Computed values

With r2SCAN+U, we obtain for CoMn$_{2}$TeO$_{6}$ (#146) a calculated smallest direct band-gap energy E$_{g}$,dir of 1.67 eV. Calculations on cesium hexafluorozirconate (#164) with hybrid DFT (HSE06) yield a calculated smallest direct band-gap energy E$_{g}$,dir of 9.22 eV. With DFT (r2SCAN), we obtain for full-Heusler Ru$_{2}$TiSi a calculated smallest direct band-gap energy E$_{g}$,dir of 0.70 eV. Calculations on TlPb2S2Cl (Cmme) with r2SCAN+rVV10 yield a calculated smallest direct band-gap energy E$_{g}$,dir of 1.51 eV. With hybrid DFT (HSE06), we obtain for LiSiB (#216) a calculated smallest direct band-gap energy E$_{g}$,dir of 3.16 eV and a crystallographic density D$_{x}$ of 2.47 g cm⁻³. With hybrid DFT (HSE06), we obtain for LiCaMnH$_{8}$ (#82) a calculated smallest direct band-gap energy E$_{g}$,dir of 4.00 eV. With hybrid DFT (HSE06), we obtain for LiBeAs (#129) a calculated smallest direct band-gap energy E$_{g}$,dir of 1.92 eV. With hybrid DFT (HSE06), we obtain for AgYSe2 (P-3m1) a calculated smallest direct band-gap energy E$_{g}$,dir of 2.33 eV. With hybrid DFT (HSE06), we obtain for CsGaS$_{2}$-mC16 a calculated smallest direct band-gap energy E$_{g}$,dir of 4.43 eV. Calculations on vanadium(II) chloride (#15) with r2SCAN+U yield a calculated smallest direct band-gap energy E$_{g}$,dir of 2.54 eV. Calculations on Cs3AgAuI5 (Cc) with hybrid DFT (HSE06) yield a calculated smallest direct band-gap energy E$_{g}$,dir of 3.16 eV and a calculated energy gap including spin-orbit interaction of 2.95 eV. Measurements on CsYCdSe3 (Cmcm) find an optical gap of 2.54 eV (for light along the 11.1 Å axis, at an unstated temperature, by optical absorption, on a single crystal). With hybrid DFT (HSE06), we obtain for CsYCdSe3 (Cmcm) a calculated smallest direct band-gap energy E$_{g}$,dir of 3.11 eV. Calculations on Li3NbS4 (P-43m) with hybrid DFT (HSE06) yield a calculated smallest direct band-gap energy E$_{g}$,dir of 4.07 eV. Calculations on CsSb$_{2}$F$_{7}$ (#15) with hybrid DFT (HSE06) yield a calculated smallest direct band-gap energy E$_{g}$,dir of 5.70 eV. Calculations on Li$_{4}$SrSb$_{2}$ (#194) with hybrid DFT (HSE06) yield a calculated smallest direct band-gap energy E$_{g}$,dir of 1.77 eV. With hybrid DFT (HSE06), we obtain for tetragonal PbVO$_{3}$ a calculated smallest direct band-gap energy E$_{g}$,dir of 3.24 eV. Calculations on KVS2 (R-3m) with hybrid DFT (HSE06) yield a calculated smallest direct band-gap energy E$_{g}$,dir of 2.31 eV. Calculations on YF3 (Pm-3m) with DFT (r2SCAN) yield a calculated smallest direct band-gap energy E$_{g}$,dir of 8.41 eV. Calculations on Li3Ni2AlO6 (C2/m) with r2SCAN+U yield a calculated smallest direct band-gap energy E$_{g}$,dir of 0.85 eV. Calculations on PbTeI6 (P312) with hybrid DFT (HSE06) yield a calculated smallest direct band-gap energy E$_{g}$,dir of 1.91 eV. Calculations on PuBr3-type dysprosium chloride with hybrid DFT (HSE06) (remark: 4f levels left out) yield a calculated smallest direct band-gap energy E$_{g}$,dir of 4.96 eV. Calculations on hydrogen silsesquioxane (#183) with hybrid DFT (HSE06) yield a calculated smallest direct band-gap energy E$_{g}$,dir of 8.11 eV. Calculations on La$_{6}$Mn$_{4}$P$_{4}$O$_{7}$ (#115) with hybrid DFT (HSE06) yield a calculated smallest direct band-gap energy E$_{g}$,dir of 1.75 eV and a crystallographic density D$_{x}$ of 5.49 g cm⁻³. Calculations on Ag$_{2}$AlBS$_{4}$ (#17) with hybrid DFT (HSE06) yield a calculated smallest direct band-gap energy E$_{g}$,dir of 3.33 eV. With hybrid DFT (HSE06), we obtain for HgSiH$_{4}$ (#11) a calculated smallest direct band-gap energy E$_{g}$,dir of 3.99 eV. With hybrid DFT (HSE06), we obtain for Cu2ZrCl6 (C2/m) a calculated smallest direct band-gap energy E$_{g}$,dir of 3.33 eV. With r2SCAN+U, we obtain for FeP$_{2}$O$_{7}$ (#5) a calculated smallest direct band-gap energy E$_{g}$,dir of 0.31 eV. Calculations on BaAgHTe (#156) with hybrid DFT (HSE06) yield a calculated smallest direct band-gap energy E$_{g}$,dir of 2.60 eV, a crystallographic density D$_{x}$ of 6.14 g cm⁻³ and an energy above the convex hull of competing phases of 109 meV/atom. Calculations on TaNbO$_{5}$ (#139) with hybrid DFT (HSE06) yield a calculated smallest direct band-gap energy E$_{g}$,dir of 3.12 eV. With hybrid DFT (HSE06), we obtain for Ba$_{8}$PbGe$_{3}$ (#6) a calculated smallest direct band-gap energy E$_{g}$,dir of 0.31 eV. In the lab, FeVO4 (phase I, P-1) shows a band gap of 2.1 eV. Calculations on FeVO4 (C2221) with r2SCAN+U yield a calculated smallest direct band-gap energy E$_{g}$,dir of 2.85 eV. With hybrid DFT (HSE06), we obtain for Lu$_{2}$WMoN$_{6}$ (#7) a calculated smallest direct band-gap energy E$_{g}$,dir of 2.28 eV and a calculated energy gap including spin-orbit interaction of 2.12 eV.